First-principles data

With HSE06, we obtain for F substituting for O in SrCa$_4$O$_5$ (strontium calcium oxide) [C2/m, monoclinic] (site 4i at 0.4 0 0.11) (remark: further charges may be stable) a trap level E$_t$ − E$_v$ (+1/0) of 5.13 eV and a trap depth E$_c$ − E$_t$ (+1/0) of 0.03 eV.

Calculations on Cd$_2$TeS [P$\bar{4}$m2, tetragonal] with B3PW91 yield a calculated electronic band gap of 1.59 eV.

With r2SCAN, we obtain for KPbIF$_2$ [Cmcm, orthorhombic] a mean K Bader volume of 19.9 Å3, a mean Pb Bader volume of 24.0 Å3, a mean I Bader volume of 49.8 Å3 and a mean F Bader volume of 15.5 Å3.

With r²SCAN+rVV10 with HSE06 band edges, we obtain for an I$\bar{4}$2d CaGeN$_2$(001)/I$\bar{4}$2d ZnGeP$_2$(100) stack a valence band offset (CaGeN$_2$ relative to ZnGeP$_2$) of -1.30 eV and a conduction band offset (CaGeN$_2$ relative to ZnGeP$_2$) of 0.85 eV.

With r²SCAN with spin–orbit coupling, we obtain for holes in zinc-blende ZnSe [F-43m] a peak relaxation-time-normalized power factor at 300 K with S at least 100 μV K⁻¹ in absolute value of 6.8 ×10¹⁰ W/(m K² s) and a peak relaxation-time-normalized power factor at 600 K with S at least 100 μV K⁻¹ in absolute value of 26 ×10¹⁰ W/(m K² s).

Calculations on SiO$_2$-ZnO-Al$_2$O$_3$ glass (26.6 mol% ZnO and 6.4 mol% Al$_2$O$_3$, balance SiO$_2$) with r²SCAN+rVV10 (remark: a learned potential made the glass) yield a volumetric mass density of 2.86 g/cm3.

Calculations on Cd2ZnTe3 [Cc] with r²SCAN+rVV10 and r²SCAN (remark: signs depend on the cell's orientation) yield a piezoelectric modulus e$_{31}$ of -0.04 C m⁻², a piezoelectric modulus e$_{32}$ of -0.02 C m⁻², a piezoelectric modulus e$_{33}$ of 0.07 C m⁻² and a piezoelectric modulus e$_{35}$ of 0.00 C m⁻².

With Tersoff (force field), we obtain for diamond-cubic germanium [Fd$\bar{3}$m, cubic] a VRH shear modulus G of 57.92 GPa, a Young's modulus E in the Hill approximation of 138.5 GPa, an elastic stiffness constant C$_{11}$ of 138.3 GPa, an elastic stiffness constant C$_{12}$ of 44.65 GPa, an elastic stiffness constant C$_{44}$ of 66.79 GPa and a Poisson's ratio (Voigt–Reuss–Hill average) of 0.196. In the lab, it shows a shear modulus of 54.5 GPa (isotropic aggregate from single-crystal elastic data), a Young's modulus of 136 GPa (diamond, isotropic polycrystal average), a C11 of 128.9 GPa (single crystal, 300 K), a C12 of 48.3 GPa (diamond, 300 K), a C44 of 67 GPa (diamond, single crystal) and a Poisson's ratio of 0.207 (isotropic average of measured elastic constants).

Calculations on Nb$_4$Cr$_2$IrRh intermetallic [P4/mmm, tetragonal] (1 + 1 superlattice) with MACE-MPA-0 (machine-learned potential) yield an atomic volume of 15.6 Å³ per atom.

With HSE06, we obtain for CdSn$_2$As$_2$ (cadmium tin arsenide) [R$\bar{3}$m, rhombohedral] a calculated electronic band gap of 0.00 eV.

Calculations on V$_2$CrRu intermetallic [P4/mmm, tetragonal] with r2SCAN yield a V 3d projected DOS at the Fermi level (states/eV per V atom) of 0.67, a Cr 3d projected DOS at the Fermi level (states/eV per Cr atom) of 0.23 and a Ru 4d projected DOS at the Fermi level (states/eV per Ru atom) of 0.25.

With r²SCAN+rVV10, we obtain for Y$_3$HfBi$_5$ intermetallic [P6$_3$/mcm, hexagonal] a CIE L* of 80, an a* coordinate in CIELAB color space of -3, a b* of 3 and a C* value in CIELAB color space of 4.